Calculated properties

Q: What does r2SCAN give for tetragonal AsCo$_2$PPd$_2$ (#99)?
A: The wavelength (dip in reflectance) is 460 nm and the reflectance (dip in reflectance) is 42 %.

Q: What does r2SCAN give for monoclinic OTa$_6$ (#12)?
A: The lowest optical phonon at the zone centre (negative if imaginary) is 98.70 cm⁻¹.

Q: What does HSEsol give for perovskite F$_3$KMg?
A: The elastic constant C33 is 150 GPa, the elastic constant C44 is 49.3 GPa and the elastic constant C66 is 49.3 GPa.
In experiments on it, the C44 is 49.83 GPa.

Q: What does HSE06 give for the C–P complex (C$_{P}$–P$_{In}$) in InP?
A: The transition level above valence band (+1/0) is 1.29 eV, the transition level below conduction band (+1/0) is 0.06 eV, the transition level above valence band (0/-1) is 1.31 eV and the transition level below conduction band (0/-1) is 0.04 eV.

Q: What does r2SCAN give for hexagonal N$_{32}$Si$_{21}$Zr$_3$ (#174)?
A: The volume is 11 Å³/atom.

Q: What does r2SCAN give for tetragonal HfRh$_5$Si (#123)?
A: The permittivity at 633 nm (ε1) is -1.9 and the permittivity at 633 nm (ε2) is 19.

Task: estimate the r2SCAN+rVV10 result for monoclinic LaP$_2$S$_6$Tl (#14).
Answer: hole mass (at 2° from a) 1.8 m_e, hole mass (along b) 2.8 m_e and hole mass (at 2° from the normal to the ab plane) 3.4 m_e

Q: What does LDA give for triclinic C$_{12}$H$_{12}$N$_2$Se$_2$ (#2) (remark: doubtful: it includes the strain energy of another functional's geometry)?
A: The formation energy is -0.1 eV/atom.

Task: estimate the optB88-vdW result for Nb3SeTe8 (C2/m) (+2.25% shear strain between [100] and [010]).
Answer: density of states within about 0.4 eV of the Fermi level 0.750 states/eV per atom, energy relative to the unstrained cell 0.406 meV/atom and shear stress 0.196 GPa

Task: estimate the r2SCAN result for orthorhombic CoSSb (#61) (remark: without LO-TO splitting).
Answer: highest zone-center phonon 363 cm-1

Q: What does r2SCAN+U give for natrochalcite-type H$_3$NaNi$_2$O$_{10}$S$_2$?
A: The quadrupole coupling size (Ni) is 31.1 MHz, the highest NQR line (Ni) is 16.1 MHz, the field gradient Vzz (S) is -2.42 ×10²¹ V/m², the field gradient's asymmetry (S) is 0.94, the quadrupole coupling size (S) is 4.06 MHz and the highest NQR line (S) is 2.31 MHz.

Q: What does r2SCAN give for hexagonal AgNiO$_2$ (#194)?
A: The volume is 11 Å³/atom.
Experiment gives AgNiO2 (R-3m) a volume of 11.45 Å³/atom (diffraction).